Calculated properties

According to HISS, intermetallic Rh$_{3}$AgGa$_{2}$ (space group P2/m) has an atomic volume of 14.0 Å^3/atom.

According to r2SCAN+rVV10 shifted to the HSE06 gap, S$_{2}$Sb (space group P2$_{1}$) has a calculated onset–gap separation (E$_{onset}$ − E$_{gap}$) of 0.13 eV, a direct absorption onset at α = 10 μm⁻¹ of 2.24 eV, an absorption coefficient at 589 nm from direct transitions of 7.0 per μm and an ideal solar cell efficiency for a 0.5 μm thick absorber with direct absorption only of 23.8 %.

At the r2SCAN+rVV10 level, SrCa$_{2}$P$_{2}$ (strontium calcium phosphide) (space group P$\bar{3}$m1) (at 600 K) shows a median heat-carrier MFP of 18 nm, a v$_{median}$ of heat-carrying phonons of 3.1 km/s and a median phonon lifetime (heat-carrying modes) of 5.1 ps.

At the DFT (r2SCAN) level, CoNi$_{3}$Si$_{8}$ (cobalt nickel silicide) (space group Pm$\bar{3}$m) (remark: without LO-TO splitting) shows a top zone-centre optical mode of 446 cm^-1.

At the DFT (r2SCAN) level, Ca2CuO3 (space group Immm) (-1% uniaxial strain along [100]) shows a unit cell dimension a of 3.215 Å, a unit-cell edge length b of 3.787 Å, a c-axis length of 12.12 Å, a volumetric mass density of 4.315 g/cm³, an average nearest-neighbor distance ⟨d$_{NN}$⟩ of 2.048 Å and a minimum distance from Cu to its nearest neighbors of 1.894 Å. Experiment gives Ca2CuO3 (Immm) a = 3.259, b = 3.779, c = 12.239 Å (diffraction, on the paper's own axes). Experiment gives unstrained Ca2CuO3 (Immm) a density of 4.28 g/cm³ (single crystal, directly measured density).

According to DD-r2SCANH, nitrogen at the oxygen position (site 6 of 6) in I$_{2}$MnO$_{6}$ (space group P2$_{1}$) (8.33% N) (remark: not the ground state) has a calculated HOMO-LUMO energy gap ΔE$_{HL}$ of 2.233 eV, a M$_{tot}$ per cell of 9 μ_B and a highest spin magnetic moment among all atomic sites of 4.568 μ_B.

At the DFT (r2SCAN) level, GeLaNiSi (space group Cmcm) shows an unscreened free-electron (Drude) plasma energy of 4.32 eV, a lowest bare plasma energy over all polarisations of 3.54 eV, a lowest plasmon frequency of 15.30 eV, a solar-weighted absorptance of an optically thick sample of 47 %, a daylight transmittance of a 10 nm film of 28 % and a spectral width of the indefinite-permittivity range of 0.00 eV.

At the r2SCAN+rVV10 level, intermetallic V$_{9}$Cu(010) surface (space group Cmmm) (4.0 Å film) shows a workfunction of 4.55 eV.

At the DFT (r2SCAN) level, intermetallic Sc$_{3}$Ru$_{2}$RhAl$_{3}$ (space group P$\bar{6}$2m) shows an electric field gradient (EFG) V$_{zz}$ at scandium nuclei of 1.12 ×10²¹ V/m², a (V$_{xx}$ − V$_{yy}$)/V$_{zz}$ at the Sc site of 0.99, an unsigned quadrupole coupling constant (QCC) of Sc of 5.94 MHz, a highest zero-field quadrupole resonance frequency of the Sc nuclei of 1.14 MHz, an electric field gradient (EFG) V$_{zz}$ at ruthenium nuclei of 6.82 ×10²¹ V/m² and a (V$_{xx}$ − V$_{yy}$)/V$_{zz}$ at the Ru site of 0.00.

At the PET-MAD-S 1.6 (machine-learned potential) level, HfNi$_{4}$S$_{4}$ (hafnium nickel sulfide) (space group I$\bar{4}$2m) (+0.5% biaxial strain in the (110) plane) shows an E(ε) − E(0) of 0.335 meV atom⁻¹ and an average in-plane stress (tensile positive) of 0.693 GPa.

At the DFT (r2SCAN) level, HfIrAl (space group Cmcm) shows a density of states at the Fermi energy including spin-orbit interaction of 0.40 per eV per atom and a binding energy per atom relative to free atoms (SOC included) of 6.34 eV atom⁻¹.

At the DFT (r2SCAN) level, Yb3Co (space group Pnma) shows a closest Yb–Co contact distance of 2.76 Å.

At the r2SCAN+rVV10 level, C$_{8}$H$_{20}$AlNO (space group P$\bar{1}$) shows an E(VB) − E(VB−1) of 0.01 eV.

At the DFT (r2SCAN) level, Hf$_{2}$ZrN$_{4}$ (hafnium zirconium nitride) (space group Cmcm) shows an enthalpy of formation of -1.86 eV atom⁻¹.

According to r2SCAN+rVV10, C$_{4}$H$_{2}$KN$_{3}$O (space group P2$_{1}$/c) (remark: without LO-TO splitting) has a top zone-centre optical mode of 3625 cm^-1.

At the optB88-vdW level, Fe3C-type Pt$_{3}$Si shows an electronic DOS in a window of about ±0.4 eV centered on the Fermi energy of 0.325 states/eV per atom.

According to r2SCAN0, orthorhombic AsZn has a calculated direct band gap of 2.18 eV.

According to r2SCAN+SOC, holes in Ti$_{3}$SnO$_{7}$ (titanium tin oxide) (space group P2$_{1}$/m) has a peak relaxation-time-normalized power factor at 300 K of 12 ×10¹⁰ W/(m K² s), a peak relaxation-time-normalized power factor at 600 K of 18 ×10¹⁰ W/(m K² s) and a peak relaxation-time-normalized power factor at 900 K of 20 ×10¹⁰ W/(m K² s).

According to DFT (r2SCAN), La$_{3}$Si$_{5}$ (lanthanum silicide) (space group P$\bar{6}$2c) has a plasma frequency of 2.30 eV, a v$_{F}$,rms of 3.67 ×10⁵ m/s, a ρλ of 37.4 ×10⁻¹⁶ Ω m², a minimum plasma frequency of 1.08 eV, an ω$_{p}$,max of 2.71 eV and a best-axis ρλ of 27.3 ×10⁻¹⁶ Ω m².

At the DFT (r2SCAN) level, ordered Ba$_{0.6}$Ca$_{0.4}$O (space group P1) shows a magnetic moment of 0.00 μB per atom.

At the DFT (r2SCAN) level, BiO$_{8}$P$_{2}$Sc (space group P$\bar{3}$m1) shows an incompressibility of 125 GPa.

According to HSE06+SOC, an InP/AlP$_{0.5}$Sb$_{0.5}$ heterostructure, coherently strained to (001)-oriented InP has a valence band offset ΔE$_{v}$ (positive if lower in AlP$_{0.5}$Sb$_{0.5}$) of -0.341 eV, a calculated energy gap of InP of 1.384 eV and a calculated energy gap of AlP$_{0.5}$Sb$_{0.5}$ of 1.387 eV.

At the hybrid DFT (HSE06) level, tungsten at the hafnium position in intermetallic Sc$_{3}$HfPd$_{4}$ (space group R$\bar{3}$m) (1 in 4) (remark: doubtful) shows a substitution energy E$_{sub}$ of 3.37 eV.

At the PET-OMAD-S+D3(BJ) (machine-learned potential) level, ordered W$_{0.25}$Mo$_{0.75}$Se$_{2}$ (space group P$\bar{6}$m2) (-1.5% uniaxial strain along [11-20]) shows a lowest ω$_{opt}$(Γ) (< 0 if imaginary) of 21.21 cm^-1.